Calculated properties

When AgNiF3 (Pnma) is calculated with r²SCAN+U, the AFM–PM transition temperature TN is 139 K, the TMF is 194 K, the ΘCW is -201 K, the energy span of the magnon dispersion is 50 meV and the maximum spin-wave velocity is 17 km/s.
When Mg on Y's site in CsYCdSe3 (Cmcm) is calculated with r²SCAN+rVV10 with HSE06 band edges, the no. of unpaired e⁻ (charge +1) is 0.00, the no. of unpaired e⁻ (charge 0) is 1 and the no. of unpaired e⁻ (charge -1) is 0.00.
We ran r²SCAN+rVV10 on Cs2PbMgBr6 (Fm-3m) and found that its E_form is -1.67 eV atom⁻¹.
We ran r2SCAN on Ca8NiPd2 (Cm) and found that its density of states at the Fermi energy is 0.48 per eV per atom.
When Sc2ZrSiP2S12 (P-1) is calculated with r²SCAN+rVV10, the crystallographic density Dx is 2.73 g/cm^3, the signed distance to the hull of all other phases (positive above) is 17 meV per atom and the atomization energy per atom is 4.65 eV atom⁻¹.
When SrLaNi4 (F-43m) is calculated with r2SCAN, the density of states at the Fermi energy is 0.87 per eV per atom.
When SrNdCuS3 (Pnma) is calculated with r²SCAN shifted to the HSE06 gap (remark: 4f levels left out), the calculated absorption edge offset above Eg is 0.51 eV, the energy at which direct absorption first reaches 10 per micrometre is 3.77 eV, the direct optical absorption coefficient α at λ = 589 nm is 0.00 per μm and the limiting efficiency of a 0.5-micrometre-thick solar cell based on the direct absorption spectrum is 8.8 %.
When FeBrCl2 (Imma) is calculated with HSE06, the calculated smallest valence-to-conduction band separation at the same k-point is 1.76 eV.
We ran r2SCAN on Cs2AuF6 (C2/m) and found that its energy above the convex hull is 0.0 meV per atom, its atomization energy per atom is 3.20 eV atom⁻¹, its crystallographic density Dx is 5.55 g/cm^3 and its ΔHf (incl. SOC) is -2.104 eV atom⁻¹.
When Rb2MnCl4 (I4/mmm) is calculated with r²SCAN+U+rVV10, the me* (DOS) is 6.6 m0, the 300 K effective density of conduction-band states NC is 4.2e+20 cm^-3, the separation between the lowest conduction band and the next one of the same spin is 0.01 eV, the valence-band hole effective mass is 5.3 m0, the density of states effective mass of holes is 4.5 m0 and the NV (300 K) is 2.4e+20 cm^-3.
We ran r²SCAN+rVV10 on Cs3Gd2Cl9 (R-3c) and found that its highest spin moment in any atom-centred sphere is 6.93 μ_B and its energy of the lowest competing magnetic order relative to the lowest altermagnetic order is 0.0 meV per magnetic atom.
When As vacancy in Mg3As2 (Ia-3) (site 8a at 0 0 0) is calculated with r²SCAN with HSE06 band edges, the no. of unpaired e⁻ (charge +3) is 0.00, the no. of unpaired e⁻ (charge +2) is 1, the no. of unpaired e⁻ (charge +1) is 0.00 and the no. of unpaired e⁻ (charge 0) is 1.
We ran r2SCAN on Ba2CuTeO6 (P-1) (at T = 300 K) and found that its frequency ω at which the normalized cumulative κL of 100 nm grains reaches 50% is 51 cm⁻¹ and its frequency ω at which the normalized cumulative κL of 100 nm grains reaches 90% is 201 cm⁻¹.
When NiCr2ZrO6 (Pca21) is calculated with r²SCAN+U, the magnetic moment per atom is 0.00 Bohr magnetons per atom.
We ran LDA on TaW5 (Cmmm) and found that its lowest optical phonon frequency at Γ (imaginary shown as negative) is 150.5 cm⁻¹.
When CClN (I4mm) (at p = 4.5 GPa) is calculated with HSE06+D3, the mean atomic volume is 17.9 Å³/atom. When CClN (Pmmn) at ambient pressure is measured, the volume is 21.63 Å³/atom (diffraction).